Calculated properties

When unstrained WSe2 (P63/mmc) is measured, the thermal conductivity is 40 W/(m K) (in the basal plane, 295 K, time-domain thermoreflectance) and the thermal conductivity is 2 W/(m K) (along c, bulk). With PET-OMAD-S+D3(BJ) (machine-learned potential), we obtain for 2H-WSe2 (P63/mmc, hexagonal) (ε_[0001] = -3%, uniaxial) an average κ_L at 300 K of 41.66 W/(m·K), a κ_L (⊥ c, 300 K) of 57.75 W/(m·K), a c-axis lattice thermal conductivity at 300 K of 9.489 W/(m·K) and an average κ_L at 300 K (isotopically pure) of 45.91 W/(m·K).

With r²SCAN, we obtain for Y2NiRuZn (Imm2, orthorhombic) a reflection dip wavelength λ_dip of 580 nm and a dip reflectivity R_dip of 49 %.

Calculations on amorphous NdScO3 on 4H-SiC with r²SCAN (remark: a learned potential made the glass) yield a mass density of the insulator of 5.392 g/cm3 and a relative permittivity of the insulating film at optical frequencies of 4.164.

With LDA, we obtain for a two-dimensional (2D) nanosheet of Ti3Se2 (I4/mmm, tetragonal) (2 ML) a cleaving energy of 0.32 J m-2.

Calculations on FePd9Bi2 (P4/mmm, tetragonal) with r²SCAN yield a ρλ figure of merit along the worst transport axis of 30.2 ×10⁻¹⁶ Ω m² and a current spin polarisation P of -15 %.

Calculations on CsRbFe2Br8 (P-1, triclinic) with HSE06 yield a maximum absolute local magnetic moment on Fe (atomic-sphere integration) of 3.93 μB and a maximum absolute local magnetic moment on Br (atomic-sphere integration) of 0.14 μB.

With r²SCAN, we obtain for ScHfSi2 (Amm2, orthorhombic) a density ρ of 6.68 g/cm3, an energy above the convex hull of competing phases of 16 meV/atom, a cohesive energy of 5.78 eV atom⁻¹ and a density of states at the Fermi level of 0.37 per eV per atom.

With r²SCAN+rVV10, we obtain for Ba2Ag2HfSe5 (C2/m) a shear modulus μ of 25.3 GPa, an E of 66.2 GPa, a Poisson's ratio of 0.31, a density ρ of 6.71 g/cm3, a bulk modulus (K) of 56.8 GPa and a universal anisotropy index A^U of 1.2.